According to r2SCAN, YSnTe [P4/nmm, No. 129] has a density of 6.55 g/cm³, a cohesive energy of 4.33 eV/atom and a states at Fermi level of 0.442 per eV per atom.
At the HSE06 level, GdTaO4 [P2/c] shows a calculated band gap of 5.67 eV.
At the r2SCAN level, Mn₃B [I4/mcm, No. 140] shows a density of 6.77 g/cm³, an energy above competing phases of 81 meV/atom, a cohesive energy of 4.12 eV/atom and a states at Fermi level of 0.40 per eV per atom.
At the BLYP+D3(BJ) level, Na2LiSb [P63mc] shows a formation energy of -0.61 eV/atom.
At the r2SCAN level, FrUTaO₆ [P2/c, No. 13] shows a bulk modulus of 97 GPa.
At the r2SCAN level, Cs₂CN₂HCl [Pnma, No. 62] shows a highest vibration at Γ, without the longitudinal shift of 3396 cm⁻¹, a strongest Raman line between 120 and 400 cm⁻¹ of 121 cm⁻¹, a scattering efficiency of the strongest Raman line between 120 and 400 cm⁻¹ of 36.2 10⁻⁹ per cm and steradian, a scattering efficiency of all the Raman lines between 120 and 400 cm⁻¹, longitudinal ones aside of 75.9 10⁻⁹ per cm and steradian and a share of the strongest Raman line between 120 and 400 cm⁻¹ in the spectrum's area of 6 %.
At the PBE level, SrS3 [Aea2] shows a net magnetic moment of 0.00 μB/atom.
At the PET-OMAD-S (machine-learned potential) level, BaMg2As2 [C2/m] shows a bulk modulus of 47 GPa.
According to r2SCAN+D3(BJ), Ta₂RuCu [P4mm, No. 99] has a volume of 15.1 Å³/atom.
Experimentally, unstrained Y2C (R-3m) has a resistivity of 446 μΩ cm (293 K) and a resistivity of 217 μΩ cm (polycrystal, 300 K). At the PBEsol level, Y2C [R-3m] (-1.5% uniaxial strain along [0001]) shows a lowest optical phonon at the zone centre (negative if imaginary) of 135.1 cm⁻¹, a resistivity from phonons at 300 K (in the basal plane) of 43.08 μΩ cm, a resistivity from phonons at 300 K (along c) of 105.5 μΩ cm, an electron-phonon coupling constant λ of 0.288 and an electrons' mean free path at 300 K of 3.736 nm.
According to r2SCAN, with a core hole, LaNiPbH₂ [P6₃/mmc, No. 194] has a mean Ni 2p3/2 binding energy with a core hole of 852.57 eV and a range of the Ni 2p3/2 binding energies over the sites of 0.00 eV.
According to PBEsol, AgTaO3 [R-3c] (+0.75% uniaxial strain along [0001]) has a mean electronic relative permittivity of 7.022 and a long-wavelength refractive index (mean over directions) of 2.650.
According to r2SCAN, Ba₃Fe₂O₆ [Imm2, No. 44] has a density of 6.01 g/cm³, an energy above competing phases of 45 meV/atom and a cohesive energy of 5.34 eV/atom.
At the PBE+SOC level, L12 HfRh₃ (-3.6% biaxial strain in the (001) plane, other dimensions held) shows a density of states within about 0.2 eV of the Fermi level of 0.781 states/eV per atom and a mean Fermi velocity of 4.732 10⁵ m/s.
In the lab, unstrained InP (cubic, F-43m) shows a bulk modulus of 71 GPa. According to PBEsol, zincblende indium(III) phosphide (-1% biaxial strain in the (110) plane) has a bulk modulus of 70 GPa.
At the r2SCAN level, BaCdSiS4 [Ama2] shows a net magnetic moment of 0.00 μB/atom.
At the r2SCAN+rVV10 level, YbIBr [P3m1, No. 156] shows a density of 5.99 g/cm³, an energy above competing phases of 1 meV/atom and a cohesive energy of 3.68 eV/atom.
At the r2SCAN level, LiTaN₂ [I4₁/amd, No. 141] shows a shear modulus of 133.7 GPa and a Young's modulus of 331 GPa.
At the r2SCAN level, AuZnGe [F-43m] shows a volume of 18.7 Å³/atom.
According to PW91, delafossite PtCoO₂ has a volume of 10.6 Å³/atom.
According to r2SCAN, YNiSn [Pnma, No. 62] has a bulk modulus of 97 GPa.
According to PBE, MoAl₂ [P4/mmm, No. 123] has a density of states within about 0.2 eV of the Fermi level of 0.491 states/eV per atom and a mean Fermi velocity of 4.269 10⁵ m/s.
At the SevenNet-l3i5 (machine-learned potential) level, the (112̄0) facet of Si₂CGe [R3m, No. 160] (5.0 Å film) shows a surface energy of 0.77 J/m2.
According to r2SCAN+rVV10, ZnPdF₆ [R3̄, No. 148] has a formation energy of -1.93 eV/atom.